DFT results

Task: estimate the r2SCAN result for As2 Au1 Sm1 [Pnma, no. 62].
Answer: per-atom electron population of the occupied Sm(5d) states 2.2, per-atom electron population of the occupied Au(5d) states 9.7, band center ε_5d − E_F of occupied Au states -4.58 eV, per-atom electron population of the occupied As(4s) states 1.6, band center ε_4s − E_F of occupied As states -10.99 eV and per-atom electron population of the occupied As(4p) states 3.6

Q: What does HSE06 + SOC give for GaAs0.5P0.5/GaAs0.25P0.75 on GaP(001)?
A: The CBO (GaAs₀.₂₅P₀.₇₅ relative to GaAs₀.₅P₀.₅) is -0.006 eV, the VBO (GaAs₀.₅P₀.₅ relative to GaAs₀.₂₅P₀.₇₅) is 0.177 eV, the theoretical band gap E_g of GaAs₀.₅P₀.₅ is 1.816 eV and the theoretical band gap E_g of GaAs₀.₂₅P₀.₇₅ is 1.987 eV.

Q: What does r²SCAN+rVV10 give for the (21-31) surface of Zr2NiAl3 [R-3m]?
A: The work function Φ is 3.92 eV.

Q: What does HSE06 give for C1 Ca1 F1 [C2/m, no. 12]?
A: The theoretical bandgap is 5.07 eV.

Q: What does HSE06 give for Ba4GeSi [R-3m]?
A: The theoretical smallest direct band-gap energy E_g,dir is 0.37 eV, the theoretical band gap with SOC is 0.33 eV and the theoretical minimum direct band gap with spin-orbit coupling is 0.33 eV.

Task: estimate the PBEsol result for Hf2 O8 Si1 Sn1 [Cmmm, no. 65].
Answer: ΔE_f -2.80 eV/atom

Task: estimate the r²SCAN+U+rVV10 result for Cl7 Cs1 Ti2 [P2₁/m, no. 11].
Answer: average QTAIM atomic volume of Cs 36.8 Å³, average QTAIM atomic volume of Ti 9.5 Å³ and average QTAIM atomic volume of Cl 29.8 Å³

Task: estimate the r²SCAN+rVV10 with HSE06 band edges result for Pm3̄m SrTl(100) deposited on P2₁/c As₂Se₃(010) (remark: this method failed a lab check: a barrier's change between two metals on one substrate).
Answer: n-type SBH 0.88 eV and p-type SBH 1.09 eV

Q: What does r²SCAN+rVV10 with HSE06 band edges give for Cl on O's site in AgVO3·H2O [Pnma] (site 4c at 0.2 0.25 0.23, in the growth that favours it most) (remark: further charges may be stable)?
A: The formation energy E_f of the defect with charge 0 for a Fermi level at the top of the valence band is 1.23 eV.

Q: What does r²SCAN+rVV10 give for Cs2 Li2 Se4 Si1 [P1̄, no. 2]?
A: The minimum Si–Se interatomic distance is 2.23 angstrom, the minimum Li–Se interatomic distance is 2.48 angstrom and the minimum Cs–Se interatomic distance is 3.52 angstrom.

Q: What does r2SCAN give for Al1 P1 [P4₂/mnm, no. 136] ((100) biaxial strain, ε_∥ = +3%, ε_⊥ = 0)?
A: The strain energy per atom is 23.08 meV atom⁻¹ and the direction-averaged in-plane stress σ_ip (positive for tension) is 5.428 GPa.

Task: estimate the PBEsol+DMFT at 600 K with a fixed double counting, paramagnetic result for C2 Co1 Li1 Y2 [P4₂/mnm, no. 136] (double counting: fixed, bands: pbesol, kelvin: 600).
Answer: DMFT bandgap E_g in the PM phase 0.0 eV, effective mass enhancement from dynamical mean-field theory 2.09, DMFT electronic specific heat coefficient per formula unit 28.1 mJ/(mol K²), largest long-lived local moment along one axis in paramagnetic DMFT 0.99 Bohr magnetons and largest single-axis instantaneous local moment from dynamical mean-field theory 1.66 Bohr magnetons

Q: What does HSE06 give for Ba1 F6 Mn1 Zn1 [P312, no. 149]?
A: The theoretical smallest direct band-gap energy E_g,dir is 4.79 eV.

Task: estimate the r²SCAN+U result for Br8 Na2 Pu1 U1 [P2/m, no. 10].
Answer: zz component of the Na electric-field-gradient tensor in its principal axis system 0.61 ×10²¹ V/m², Na quadrupolar asymmetry parameter η_Q 0.25, absolute value of the nuclear quadrupole coupling constant of sodium 1.52 MHz and maximum sodium nuclear quadrupole resonance (NQR) frequency 0.769 MHz

Task: estimate the r²SCAN+D3(BJ) result for a neutral vacant sulfur site (Va(S)) (site 1 of 2) in I2 S2 Zr1 [P1̄, no. 2] (supercell of 30 atoms).
Answer: largest host-atom relaxation distance 1.056 angstrom

Q: What does PBEsol+DMFT give for orthorhombic LaTiO₃ (+6.75% shear deformation between [010] and [001])?
A: The largest lasting magnetic moment of any d shell in the paramagnetic regime is 0.436 Bohr magnetons, the instantaneous d-shell moment (maximum over sites) is 1.348 Bohr magnetons and the quasiparticle mass enhancement 1/Z is 1.837.

Q: What does r²SCAN+rVV10 give for a Pm3̄m TmTl(110)/Ia3̄ In₂O₃(110) junction?
A: The closest atomic contact across the interface is 2.05 angstrom and the interfacial dipole energy is -0.0257 eV.

Task: estimate the r²SCAN with HSE06 band edges result for nitrogen incorporated on the oxygen sublattice (N(O)) in orthorhombic Al₂Mo₃O₁₂ (Wyckoff 8d, x = 0.02, y = 0.18, z = 0.42).
Answer: zero-phonon line energy E_ZPL for capture of an electron by the defect with charge 0 2.82 eV, Franck-Condon shift d_FC for capture of an electron by a center of charge 0 0.95 eV, average vibrational quantum for electron capture by a centre of charge 0 89 meV, lower-bound estimate of the Huang–Rhys parameter S for electron trapping in charge state 0 10.6, configuration-coordinate crossing-point barrier for electron capture by the 0 charge state 0.93 eV and emission peak energy for radiative electron capture in charge state 0 1.87 eV

Task: estimate the HSE06 + SOC result for holes in B3 Ca4 O10 Y1 [Cm, no. 8].
Answer: 600 K Seebeck coefficient when doped to 1e+18 carriers per cubic centimeter 744 uV/K, 600 K Seebeck coefficient when doped to 1e+19 carriers per cubic centimeter 545 uV/K, 600 K Seebeck coefficient when doped to 1e+20 carriers per cubic centimeter 348 uV/K and 600 K Seebeck coefficient when doped to 1e+21 carriers per cubic centimeter 154 uV/K

Task: estimate the r2SCAN result for Hf2 N2 S1 [P6₃/mmc, no. 194] (for T = 300 K).
Answer: cubic force at classical thermal amplitudes (% of harmonic) 13, 4ph percentage of the scattering rate of heat-carrying modes 4 and coherences' conductivity κ_C as a percentage of total lattice thermal conductivity 0.00

Q: What does r²SCAN+U give for Ge1 Ni1 O6 Sb1 [P3̄1c, no. 163]?
A: The magnetic moment is 0.00 Bohr magnetons per atom.

Q: What does PET-OMAD-S+D3(BJ) (machine-learned potential) give for C₆H₁₆O₁₄ [P1̄, no. 2] (at 1 gigapascals)?
A: The V/N is 6.7 A^3/atom.
Experimentally, C6H16O14 (P-1) at ambient pressure has a volume of 7.50 Å³/atom (295 K, diffraction).

Q: What does r2SCAN give for columbite-type MgV₂O₆?
A: The lattice vibrational free energy at 50 K is 78 meV atom⁻¹, the lattice vibrational free energy at 100 K is 77 meV atom⁻¹, the lattice vibrational free energy at 200 K is 71 meV atom⁻¹, the lattice vibrational free energy at 298 K is 59 meV atom⁻¹, the lattice vibrational free energy at 600 K is -13 meV atom⁻¹ and the lattice vibrational free energy at 1000 K is -163 meV atom⁻¹.

Task: estimate the HSEsol+SOC result for the (10-10) surface of ScZrIn [P63/mmc] (8.6 Å film) (remark: doubtful: the cells may differ in a second way, such as a distortion that only some of them made, so their differences needn't come from the stated change).
Answer: mean density of states in a window of roughly ±0.2 eV centred on E_F 0.782 states/eV per atom

Q: What does r2SCAN give for Pd6 Te1 V1 [P4/mmm, no. 123]?
A: The average QTAIM atomic volume of V is 10.2 Å³, the average QTAIM atomic volume of Pd is 16.0 Å³ and the average QTAIM atomic volume of Te is 19.4 Å³.

Task: estimate the r2SCAN result for Ba3 Ni1 O9 Ta2 [P3̄m1, no. 164].
Answer: crystal elongation from the Wulff construction 1, flatness of the crystal's equilibrium form 1.18, surface area fraction of the dominant form on the equilibrium crystal shape 44 %, Wulff-averaged surface energy 1.12 J/m², energy of formation for a particle 5 nanometres in size -2.934 eV/atom and Wadell sphericity of the Wulff polyhedron 0.95

Task: estimate the PET-OMat-S+D3(BJ) (machine-learned potential) result for AgAlO2 [P63/mmc].
Answer: V/N 11.1 A^3/atom
In the lab, it shows a volume of 11.09 Å³/atom (diffraction).

Q: What does r2SCAN give for Hf1 Si2 Ti2 [P4/mbm, no. 127]?
A: The Hf 5d projected DOS at the Fermi level (states/eV per Hf atom) is 0.86, the Ti 3d projected DOS at the Fermi level (states/eV per Ti atom) is 1.08 and the Si 3p projected DOS at the Fermi level (states/eV per Si atom) is 0.13.

Q: What does r²SCAN+rVV10 with HSE06 band edges give for lithium incorporated on the strontium sublattice (Li(Sr)) in As2 Mg2 Sr1 [P3̄m1, no. 164] (at the chemical potential limit most favorable to the defect)?
A: The formation energy ΔE_f with the Fermi level at the center of the bandgap is 0.49 eV.

Q: What does r2SCAN give for O6 Sn2 Zr1 [Pnnm, no. 58]?
A: The density ρ is 6.33 g/cc and the cohesion energy is 5.72 eV/atom.

Task: estimate the HSE06 result for the (100) facet of Ga2 Po1 Se4 [I4/m, no. 87] (t_film = 7.5 Å).
Answer: surface electron affinity χ 3.97 eV

Task: estimate the r²SCAN+rVV10 result for BaIrRhB2 [F222].
Answer: V/N 17.4 A^3/atom